marrite (PbAgAsS3); DFT-r2SCAN; volume per atom: 24 A^3/atom [observed: volume = 22.90 Å³/atom (diffraction)]
NbTaHf2C4 in P2/m; DFT-r2SCAN; volume per atom: 12 A^3/atom
CaPd2AsP3 in Imm2; DFT-PBEsol; volume per atom: 19 A^3/atom
DyHI2 in P63/mmc; r²SCAN+rVV10; volume per atom: 26 A^3/atom
AlW3Nb3Ti in R3, +0.75% uniaxial strain parallel to [11-20]; DFT-HSE06; volume per atom: 17 A^3/atom
AgPdZr4 in P4/mmm; PET-OMat-S (machine-learned potential); volume per atom: 21 A^3/atom
YScNb3C4 in Cm, +2.4% biaxial strain in the (001) plane; DFT-r2SCAN; volume per atom: 14 A^3/atom
NbVB8 in C2/m, at 6 GPa; DFT-PBEsol; volume per atom: 8 A^3/atom
CsTlTcFCl5 in P42mc; r²SCAN+SOC; volume per atom: 27 A^3/atom
marcasite FeS2 in Pnnm; r²SCAN+rVV10; volume per atom: 13 A^3/atom [observed: volume = 13.61 Å³/atom (diffraction)]
SnInBiBr6 in P-31c; r²SCAN+rVV10; volume per atom: 37 A^3/atom
Sn2GaLu in P4/nmm; WC; volume per atom: 23 A^3/atom
SnHgCa in P63/mmc; DFT-r2SCAN; volume per atom: 28 A^3/atom
lutetium oxyselenide in P-3m1; DFT-r2SCAN; volume per atom: 16 A^3/atom
Li2YNpF8 in I-4; DFT-r2SCAN; volume per atom: 13 A^3/atom
K3SbSeS3 in R3c; r²SCAN+rVV10; volume per atom: 29 A^3/atom